Within DFT-r2SCAN, CoRh5Al4 (P4/mmm) is found to have a Co local moment of 2.28 μ_B.

Ni7PdPt4 (P-1, no. 2) was studied in DFT-r2SCAN, where its Pd local moment equals 0.28 μ_B.

Within r2SCAN+U, Cu3Ir4O12 (Im-3, no. 204) is found to have a Cu local moment of 0.63 μ_B, an Ir local moment of 0.57 μ_B and an O local moment of 0.25 μ_B.

Within DFT-r2SCAN, UFe4Al8 (I4/mmm, no. 139) is found to have a U local moment of 2.15 μ_B. Measurements on it find an ordered moment of 0.47 μB (single crystal, for U, polarized neutron diffraction in a magnetic field).

Fe3CoSi4 (R3, no. 146) was studied in DFT-r2SCAN, where its Fe local moment equals 1.14 μ_B and its Co local moment equals 0.32 μ_B.

MgCd2NpO6 (P21/c, no. 14) was studied in r2SCAN+U, where its Np local moment equals 1.05 μ_B.

Within DFT-r2SCAN, EuMgGa3 (I-4m2, no. 119) is found to have a Eu local moment of 6.83 μ_B.

Within r2SCAN+rVV10, Ba3EuI8 (I4/mmm, no. 139) is found to have a Eu local moment of 6.97 μ_B.